Formula	Space group	Case	Theory	Remark	Result	measured
TiRh3	P6_3/mmc	-	HSE06	doubtful: it includes the strain energy of another functional's geometry	E_f -0.77 eV atom⁻¹	-
Cs3KAu2P2	Pm	-	r2SCAN	-	cell parameter a 6.425 angstrom; unit-cell parameter b 6.602 angstrom; c-axis length 6.756 angstrom	-
CaTiSi2O7	C2	free holes	r2SCAN + spin-orbit coupling	-	maximum PF/τ at 300 K 9.7 ×10¹⁰ W/(m K² s); maximum PF/τ at 600 K 18 ×10¹⁰ W/(m K² s); maximum PF/τ at 900 K 20 ×10¹⁰ W/(m K² s)	-
Ca2MgNi4Ge3	P-4m2	-	r2SCAN	-	plasma frequency ω_p 4.37 eV; √⟨v_F²⟩ 4.46 ×10⁵ m/s; ρ_0 × λ 12.0 ×10⁻¹⁶ Ω m²; minimum plasma frequency 3.67 eV; maximum plasma frequency 4.68 eV; ρ × λ (best axis) 9.97 ×10⁻¹⁶ Ω m²	-
BaYFe2O5	P4/mmm	-	r2SCAN+U	-	single-crystal elastic constant C11 287 GPa; single-crystal elastic constant C12 166 GPa; single-crystal elastic constant C13 70.7 GPa; single-crystal elastic constant C33 201 GPa; single-crystal elastic constant C44 65.2 GPa; single-crystal elastic constant C66 134 GPa	-
Fe3NiN	Pm-3m	(111) surface plane, terminated by half a plane of N over Fe3Ni	r2SCAN	-	electron work function 5.28 eV	-
Nb2VMo	Fm-3m	-	TPSS	-	mean atomic volume 16.1 Å³ per atom	-
cesium ruthenate	Pnma	-	HSE06	-	high-frequency dielectric constant 2.88; refr. index 1.70; optical anisotropy Δn 0.020; sub-bandgap reflectance 0.067; α_e 14.6 Å³ per formula unit	-
ZnScCrS4	Imma	-	r2SCAN	-	shear modulus 39.6 GPa; elastic modulus (E) 103 GPa; Poisson's ratio 0.30; theoretical density 3.58 g/cm^3; incompressibility K 86.5 GPa; elastic anisotropy (universal index) 0.26	-
Mo5Ge3	I4/mcm	-	LDA	-	DOS near E_F (about ±0.4 eV) 0.673 states/eV per atom	-
cubic BaZrO3	Pm-3m	interstitial Fe	r2SCAN, against HSE06's band edges	-	E_C − E_D 0.73 eV; deepest defect level measured from the nearest band edge 2.20 eV	-
Ba3Mg3Pd3ZnCd2	Cm	-	MACE-MPA-0 (machine-learned potential)	-	bulk modulus 31 GPa	-
Co6NiP4	P-6m2	-	r2SCAN	-	E_f -0.43 eV atom⁻¹	-
MgZnS2	Pna21	(110) surface, ending in MgS over MgS, from the bulk band edges	r2SCAN	-	surface EA 2.74 eV	-
Ca2Pt5InAl2	P4/mbm	-	r2SCAN	-	number of electrons in occupied 3p states per Al atom 2.3; occupied Al 3p band centre relative to E_F -4.29 eV	-
NaMgAsO4	I-4	-	r2SCAN	-	electron band mass 0.49 m₀	-
Y3Mg4Ni4	Immm	-	r2SCAN	-	number of electrons in occupied 4d states per Y atom 2.4; occupied Y 4d band centre relative to E_F -1.99 eV; number of electrons in occupied 3d states per Ni atom 9.0; occupied Ni 3d band centre relative to E_F -1.67 eV	-
silver aluminium sulfide	P3m1	-	HSE06+BSE	-	refractive index at 589 nm including excitonic effects 2.979	AgAlS2 (chalcopyrite, I-42d): refractive index 2.3
amorphous Nd0.7Al0.3O1.09N0.27/InGaSb2 insulator-semiconductor interface	-	-	r2SCAN with hybrid band edges	a learned potential made the glass; this method failed its lab check; 4f levels left out	conduction band offset (Nd0.7Al0.3O1.09N0.27 minus InGaSb2) 2.361 eV; valence band offset (barrier for holes from InGaSb2 into Nd0.7Al0.3O1.09N0.27) 1.483 eV	-
ilmenite-type ZnSnO3	R-3	-0.5% uniaxial strain along [0001]	GLLB-SC	-	theoretical minimum direct band gap 3.494 eV	unstrained ZnSnO3 (R-3): band gap 3.7 eV (powder, optical absorption)
Li2O	Fm-3m	interstitial Cu, in the growth that favours it most	r2SCAN with HSE06 band edges	-	defect formation energy of the 0 charge state for E_F at the valence band edge 7.32 eV; defect formation energy of the -1 charge state for E_F at the valence band edge 13.37 eV	-
C17H16Br2N2	P-1	-	r2SCAN+rVV10	-	number of electrons in occupied 2p states per C atom 2.8; occupied C 2p band center relative to the valence band maximum -5.30 eV; number of electrons in occupied 1s states per H atom 0.7; occupied H 1s band center relative to the valence band maximum -5.72 eV; number of electrons in occupied 2p states per N atom 3.4; occupied N 2p band center relative to the valence band maximum -4.37 eV	-
LaCoHf2N4	Cmcm	-	r2SCAN + spin-orbit coupling	-	Co orbital moment for magnetization along the a axis 0.091 Bohr magnetons; orbital moment μ_L of Co for b-axis magnetisation 0.091 Bohr magnetons	-
YMgCo4	F-43m	-	r2SCAN	-	magnetic moment per atom 0.93 μ_B/atom	-
CsGaC7Sb2	C2/m	-	r2SCAN+rVV10	-	theoretical band gap 0.00 eV	-
ScMg16Al12	I-43m	-	r2SCAN	-	E_f -0.06 eV atom⁻¹	-
K2Zn3RhF12	C2/m	-	r2SCAN	-	theoretical band gap 0.00 eV	-
amorphous Si–N (42.9 at.% Si and 57.1 at.% N)	-	substitutional Lu on the Si site (LuSi), site average, E_F = 0 at the VBM, chemical potentials from hcp Lu and elemental Si	r2SCAN	the same calculation in HSE06 failed its lab check in oxides; a learned potential made the glass	defect formation enthalpy in charge state 0 1.22 eV; defect formation enthalpy in charge state -1 1.40 eV	-
VIrSi	P-6m2	-	r2SCAN	-	density of states at the Fermi level with spin-orbit coupling 0.62 per eV per atom; E_coh (SOC) 5.88 eV atom⁻¹	-
InGaPAs	Pmm2	(001)-plane biaxial strain: +1.6%, cell clamped out of plane	PBEsol	-	E_strained − E_unstrained 5.324 meV/atom; average in-plane stress (tensile positive) 2.240 GPa	-
C20H8S2	P2_1/c	-	r2SCAN+rVV10	-	energy above the convex hull 160 meV/atom; atomization energy per atom 5.89 eV atom⁻¹; theoretical density 1.66 g/cm^3	-
Mg2Ti4O9	P-3c1	-	r2SCAN+U	-	bulk modulus 192 GPa	-